composition	cell volume V (measured) [Å³]
GdHg (CsCl type, Pm-3m, 2 atoms per cell, 298 K)	51.44
ErSnPd2 (Fm-3m, Z = 4, diffraction)	299.7
ErBi2ClO4 (P4/mmm, 8 atoms per cell, diffraction)	131
H4C5NClO (Fdd2, Z = 16, 100 K, diffraction)	2173
MnO2 (rutile, P42/mnm, Z = 2)	55.79
Y2Fe17 (Th2Ni17 type, P63/mmc, Z = 2)	515.7
Gd2CCl2 (P-3m1, Z = 1, diffraction)	116
K3Mn2F7 (Sr3Ti2O7 type, I4/mmm, Z = 2)	378.4
TlBr (CsCl type, Pm-3m, 2 atoms per cell, powder, 301 K, X-ray diffraction)	63.33
KCrCuF6 (P21/c, Z = 4, diffraction)	486
HgH10C4S2 (C2/c, 68 atoms per cell, 294 K, diffraction)	781.6
BaFe12O19 (magnetoplumbite, P63/mmc, 64 atoms per cell, powder, 298 K, XRD Rietveld)	697.5
CsI (Pm-3m, 2 atoms per cell, diffraction)	95.24
CeSb (rocksalt, Fm-3m, 8 atoms per cell, x-ray diffraction)	265.2
Cu2WS4 (P-42m, 7 atoms per cell, powder, X-ray diffraction)	154
Mg12Ce (ThMn12 type, I4/mmm, 26 atoms per cell)	636